Sr8Ag2N (space group C2/m) was studied in r2SCAN+rVV10, where its elastic tensor component C$_{11}$ equals 32.4 GPa, its elastic tensor component C$_{12}$ equals 10.1 GPa, its elastic tensor component C$_{13}$ equals 14.3 GPa, its elastic tensor component C$_{22}$ equals 31.1 GPa, its elastic tensor component C$_{23}$ equals 9.6 GPa and its elastic tensor component C$_{33}$ equals 38.5 GPa.
Within r²SCAN, monoclinic Sc$_5$Pd$_2$Pt$_5$ (space group C2/m, no. 12) is found to have a wavelength of the reflectance dip of 410 nm and a reflectance R(λ$_{dip}$) of 34 %.
Within r2SCAN+rVV10, monoclinic Ti$_2$VTe$_6$ (space group C2/m, no. 12) is found to have a largest local spin moment inside an integration sphere of 1.77 Bohr magnetons.
Within r2SCAN shifted to the HSE06 gap, monoclinic GaP$_3$O$_9$ (space group Cc, no. 9) is found to have a b-axis refractive index at 589 nm of 1.60, a refractive index for 589 nm light polarised at an angle of 58° to the a-axis of 1.61 and a refractive index at 589 nm at 22° to the c axis of 1.62.
Within r2SCAN with HSE06 band edges, interstitial Au in SrAu2O4 (space group I41/a) (in equilibrium with the phases into which the crystal would decompose) is found to have a defect formation energy at the valence band maximum (q = +2) of 2.34 eV, a defect formation energy at the valence band maximum (q = +1) of 2.31 eV and a defect formation energy at the valence band maximum (q = -1) of 7.71 eV.
a-SiO$_2$/(Nb,U)O$_x$/a-HfO$_2$ (Nb:U = 75:25 in the interlayer) was studied in r²SCAN (remark: a learned potential made the glass), where its V$_t$ shift equals -0.193 V, its extra thickness equals 3.56 angstrom and its energy difference ΔE per cation relative to the parent oxide crystal equals 0.117 eV.
Within r²SCAN, cubic Zr$_2$TiV (space group Fm$\bar{3}$m, no. 225) is found to have an electronic DOS at the Fermi energy of 0.71 per eV per atom.
monoclinic LaAlTe$_2$ (space group Pm, no. 6) (temp. 300 K) was studied in r2SCAN+rVV10, where its κ$_L$ along a in a single 100 nm grain equals 3.7 W m⁻¹ K⁻¹, its intragrain lattice thermal conductivity along b for a grain size of 100 nm equals 3.9 W m⁻¹ K⁻¹ and its c-axis lattice thermal conductivity of a single 100 nm grain equals 3.1 W m⁻¹ K⁻¹.
Within HSEsol, monoclinic MnTaSe$_3$ (space group P2$_1$/m, no. 11) (pressurized to 2 GPa) is found to have a largest on-site spin moment of 4.068 Bohr magnetons.
EuRhO3 (space group Pnma) was studied in r²SCAN, where its ∂E$_g$/∂p equals 1.5 meV/GPa, its calculated hydrostatic deformation potential of the gap (dE_g/dlnV) equals -0.29 eV, its calculated direct band gap deformation potential ∂E$_g$,dir/∂ln V equals -0.36 eV, its logarithmic derivative of the magnetic moment with respect to volume equals 0.17 and its B equals 194 GPa.
tetragonal Hf$_4$NbN$_5$ (space group I4/m, no. 87) was studied in r²SCAN, where its 5d orbital population per Hf atom (occupied states) equals 2.3, its band center ε_5d − E$_F$ of occupied Hf states equals -5.03 eV, its 4d orbital population per Nb atom (occupied states) equals 3.7, its band center ε_4d − E$_F$ of occupied Nb states equals -3.53 eV, its 2p orbital population per N atom (occupied states) equals 4.1 and its band center ε_2p − E$_F$ of occupied N states equals -5.96 eV.
monoclinic Sr$_2$Au$_2$Sn (space group C2/m, no. 12) was studied in r²SCAN, where its lattice parameter a equals 7.955 angstrom, its lattice constant b equals 9.124 angstrom, its c-axis length equals 4.689 angstrom, its mass per unit volume equals 8.319 g/cm^3, its mean distance to the closest neighbouring atom equals 3.013 angstrom and its mean Sr–neighbor distance (15 nearest neighbors) equals 3.618 angstrom.
tetragonal Ti$_5$SnSi$_2$ (space group I4/mcm, no. 140) was studied in MS1 (remark: doubtful: it includes the strain energy of another functional's geometry), where its ΔH$_f$ equals -0.59 eV per atom.
PbFCl-type SrClF was studied in r²SCAN, where its energy above the ground-state hull equals 0.0 meV atom⁻¹, its energy of cohesion equals 4.93 eV per atom and its mass per unit volume equals 3.97 g/cm^3.
Within r²SCAN, La2Cu3Ga (space group Imm2) is found to have a reflectivity (450 nm) of 50 %, a reflectivity (550 nm) of 57 %, a reflectivity (633 nm) of 61 % and a reflectivity (650 nm) of 63 %.
Within PBEsol, orthorhombic ordered Sc$_{0.8}$In$_{0.2}$N (space group Immm, no. 71) is found to have a softest optical mode frequency at q = 0 (negative if unstable) of 117.7 cm-1.
Experimentally, CaAl2 (Fd-3m) has a Young's modulus of 85.5 GPa (nanoindentation) and a C11 of 97 GPa. C15 CaAl2 (space group Fd-3m) was studied in vdW-DF-cx, where its G$_{iso}$ equals 43.4 GPa, its Young's modulus (isotropic average) equals 105 GPa, its polycrystalline Poisson's ratio ν equals 0.206, its C11 equals 118 GPa, its C12 equals 29.7 GPa and its C13 equals 29.7 GPa.
Within G0W0 from r2SCAN, trigonal Cs$_2$SnAs$_2$Se$_6$ (space group P$\bar{3}$, no. 147) is found to have a calculated G0W0 band gap of 1.06 eV.
Within r2SCAN+rVV10 with HSE06 band edges, Fm-3m HoN(100) on P4/nmm LaOF(100) (remark: 4f levels left out) is found to have a valence band offset (HoN relative to LaOF) of 2.90 eV and a conduction band offset (HoN relative to LaOF) of -2.66 eV.
hexagonal Hf$_2$Ni$_3$Si (space group P6$_3$/mmc, no. 194) was studied in r²SCAN, where its density of states at the Fermi energy including spin-orbit interaction equals 0.72 per eV per atom and its atomisation energy per atom including spin-orbit effects equals 5.72 eV per atom.
Within r²SCAN, tetragonal Mg$_4$Pd$_{15}$Sn (space group P4/mmm, no. 123) is found to have a V$_{zz}$(Sn) of -0.73 ×10²¹ V/m² and a η of the EFG at Sn of 0.00.
Within PET-OMat-S (machine-learned potential), tetragonal ordered Ba$_{0.5}$Sr$_{0.5}$Zn$_2$Bi$_2$ (space group P4/mmm, no. 123) (superlattice, 1/1 stacking) is found to have a B$_0$ of 42 GPa.
Within r²SCAN, ScZn11 (space group I41/amd) is found to have an unscreened Drude plasma energy of 3.98 eV, a smallest eigenvalue of the unscreened plasma frequency tensor of 3.71 eV, a first (lowest) plasmon energy of 12.50 eV, a solar absorptance of an opaque sample of 34 %, a visible light transmittance of a 10 nm film of 8 % and a hyperbolic bandwidth of 0.00 eV.
orthorhombic YCoAl$_2$ (space group Cmmm, no. 65) was studied in r²SCAN, where its total magnetic moment per atom equals 0.00 Bohr magnetons per atom.